First-principles data

With r²SCAN+rVV10, we obtain for AgHgSI (P2_12_12_1) a volume of 29 Å3/atom. In the lab, AgHgSI (Pmma) shows a volume of 29.06 Å³/atom (diffraction). Calculations on MgCdSe2 (R-3m) (lattice parameters set to MgZnSe2 values) with DFT-PBEsol yield an average nearest-neighbor distance of 2.663 Å and an average Cd-site bond length (6 nearest neighbors) of 2.723 Å. With DFT-r2SCAN, we obtain for Cs2BiReO6 (Cm) (remark: without LO-TO splitting) a top zone-centre optical mode of 1011 cm⁻¹. With PET-MAD-S 1.6 (machine-learned potential), we obtain for hexagonal La2O3 (P-3m1) (at 5 GPa) a volume of 16 Å3/atom. Measurements on La2O3 (Ia-3) at ambient pressure find a volume of 18.62 Å³/atom (diffraction).